DFT results

r²SCAN shifted to the HSE06 gap run on hexagonal terbium(III) hydroxide finished: zero-frequency electronic refractive index = 1.74, electronic contribution to the dielectric constant = 3.02, n(589 nm) = 1.76, long-wavelength refractive-index anisotropy = 0.021, optical anisotropy Δn (589 nm) = 0.024, νd = 61
r²SCAN shifted to the HSE06 gap run on Ag3AuSe2 in I4132 finished: zero-frequency electronic refractive index = 3.39, electronic contribution to the dielectric constant = 11.5, n(589 nm) = 3.29, direct absorption edge (α = 1 μm⁻¹) = 1.02 eV, computed absorption onset relative to the band gap = 0.13 eV, direct absorption edge (α = 10 μm⁻¹) = 1.57 eV
r²SCAN+rVV10 shifted to the HSE06 gap run on C14H14Cl2CoN4 in P21 finished: zero-frequency electronic refractive index = 1.69, electronic contribution to the dielectric constant = 2.87, n(589 nm) = 1.72, long-wavelength refractive-index anisotropy = 0.124, optical anisotropy Δn (589 nm) = 0.132, νd = 42
r²SCAN+rVV10 shifted to the HSE06 gap run on GaK₃Se₃ in P2₁/c, #14 finished: zero-frequency electronic refractive index = 2.04, electronic contribution to the dielectric constant = 4.17, n(589 nm) = 2.14, long-wavelength refractive-index anisotropy = 0.041, optical anisotropy Δn (589 nm) = 0.050, νd = 14
r²SCAN shifted to the HSE06 gap run on InBeKF₆ in P2₁/m, #11 finished: zero-frequency electronic refractive index = 1.46, electronic contribution to the dielectric constant = 2.14, n(589 nm) = 1.47, long-wavelength refractive-index anisotropy = 0.013, optical anisotropy Δn (589 nm) = 0.013, νd = 97
r²SCAN shifted to the HSE06 gap run on gamma-MgH2 in Pbcn finished: zero-frequency electronic refractive index = 1.87, electronic contribution to the dielectric constant = 3.50, n(589 nm) = 1.92, long-wavelength refractive-index anisotropy = 0.017, optical anisotropy Δn (589 nm) = 0.019, νd = 25; vs expt.: MgH2 (alpha, rutile type, P42/mnm): refractive index 1.95 (at 589.3 nm, in the basal plane, optical measurement)
r²SCAN+U shifted to the HSE06 gap run on Mo₂VTiO₆ in R3, #146 finished: zero-frequency electronic refractive index = 2.52, electronic contribution to the dielectric constant = 6.36, n(589 nm) = 3.39, long-wavelength refractive-index anisotropy = 0.013, optical anisotropy Δn (589 nm) = 0.050, direct absorption edge (α = 1 μm⁻¹) = 2.12 eV
r²SCAN+U shifted to the HSE06 gap run on InCe₂Br₈ in C2/m, #12 finished: zero-frequency electronic refractive index = 2.47, electronic contribution to the dielectric constant = 6.10, n(589 nm) = 2.02, long-wavelength refractive-index anisotropy = 0.570, optical anisotropy Δn (589 nm) = 0.307, direct absorption edge (α = 1 μm⁻¹) = 0.89 eV
r²SCAN+rVV10 shifted to the HSE06 gap run on BiInBa in P3m1, #156 finished: zero-frequency electronic refractive index = 4.72, electronic contribution to the dielectric constant = 22.3, n(589 nm) = 3.99, long-wavelength refractive-index anisotropy = 0.968, optical anisotropy Δn (589 nm) = 0.794, direct absorption edge (α = 1 μm⁻¹) = 0.69 eV
r²SCAN+rVV10 shifted to the HSE06 gap run on (SOF3)(AsF6) in Pnma finished: zero-frequency electronic refractive index = 1.42, electronic contribution to the dielectric constant = 2.01, n(589 nm) = 1.42, long-wavelength refractive-index anisotropy = 0.021, optical anisotropy Δn (589 nm) = 0.021, νd = 100
r²SCAN shifted to the HSE06 gap run on Zn4P6N12Se in I-43m finished: zero-frequency electronic refractive index = 2.02, electronic contribution to the dielectric constant = 4.07, n(589 nm) = 2.05, νd = 42, direct absorption edge (α = 1 μm⁻¹) = 6.03 eV, computed absorption onset relative to the band gap = 0.18 eV
r²SCAN+rVV10 shifted to the HSE06 gap run on Rb2AgBr2Cl2 in Pmm2 finished: zero-frequency electronic refractive index = 2.04, electronic contribution to the dielectric constant = 4.18, n(589 nm) = 1.62, long-wavelength refractive-index anisotropy = 0.678, optical anisotropy Δn (589 nm) = 0.201, direct absorption edge (α = 1 μm⁻¹) = 1.48 eV